Computed values

Compound & Symmetry & Functional & Result & lab value \\
\hline
La3Pt4In4 & Pbam & DFT-r2SCAN & calculated density 10.19 g cm⁻³; energy relative to competing phases 78 meV atom⁻¹; energy of cohesion 4.96 eV/atom; density of states at the Fermi level 0.68 per eV per atom & - \\
lithium beryllium phosphide LiBeP & #129 & DFT-PBE & ΔHf -0.60 eV/atom & - \\
CsNbPo₃ & #194 & r2SCAN+rVV10 & integrated solar absorptance A_sol of an optically flat surface 62 %; localized surface plasmon resonance quality factor −ε1/ε2 at 555 nm 0.00; R(555 nm) 27 %; luminous transmittance in daylight (10 nm film) 60 %; reflectivity difference ΔR between polarisations at λ = 555 nm 13 points & - \\
reidite (O₄SiZr) & #88 & DFT-r2SCAN & cell volume per atom 9.9 Å^3/atom & volume 10.09 Å³/atom (diffraction) \\